Simulation summary

Calculations on CsCl [#194] with DFT-PBEsol yield a lowest optical phonon at the zone centre (negative if imaginary) of 27.79 cm⁻¹. Calculations on PbThI6 [P-31c] with r²SCAN+rVV10, averaged at 300 K yield a mean hole mass of 0.67 mₑ. With r²SCAN+rVV10, we obtain for ThO [#225] a density of 12.67 g/cm³, an energy above competing phases of 301 meV/atom, a cohesive energy of 7.49 eV/atom and a states at Fermi level of 0.38 per eV per atom. With MACE-MPA-0 (machine-learned potential), we obtain for AlBPSb [#156] an energy of formation of -0.08 eV per atom. Calculations on CaTc2Si2 [#139] with DFT-r2SCAN yield a volume of 17.4 Å³ per atom. Calculations on Ta2NiTe2 [#12] with r²SCAN+rVV10 (remark: the magnetic order is undecided) yield a largest atomic moment of 0.29 μB, a magnetisation of 0.00 T, a size of the spin polarisation at Fermi level of 0.0 % and a lead of parallel spins over the best other order of -3 meV per magnetic atom. Calculations on WNbMo2 [#10] with DFT-PBEsol yield a density of states within about 0.2 eV of the Fermi level of 0.462 states/eV per atom, a mean Fermi velocity of 7.531 10⁵ m/s, a shear modulus (Hill average) of 117.7 GPa, a Young's modulus (Hill average) of 307.7 GPa, a Drude plasma energy (mean over directions) of 7.368 eV and a resistivity times mean free path, ρλ (mean over directions) of 8.446 10⁻¹⁶ Ω m². Calculations on Ca2MgN2 [#36] with DFT-r2SCAN yield an energy of formation of -0.91 eV per atom. Calculations on wurtzite CdSe [P63mc] with PET-OMat-S (machine-learned potential) yield a volume of 29.9 Å³ per atom. In the lab, CdSe (P63mc) shows a volume of 28.05 Å³/atom (diffraction). Calculations on PbGeMo2S6 [Pc] with r²SCAN+rVV10 yield a density of 5.27 g/cm³, an energy above competing phases of 42 meV/atom and a cohesive energy of 4.52 eV/atom. With r²SCAN+rVV10, we obtain for LiSn3 [#139] a volume of 24.2 Å³ per atom. With DFT-r2SCAN, we obtain for CaZnPF [#166] a density of 3.79 g/cm³, an energy above competing phases of 34 meV/atom and a cohesive energy of 4.04 eV/atom.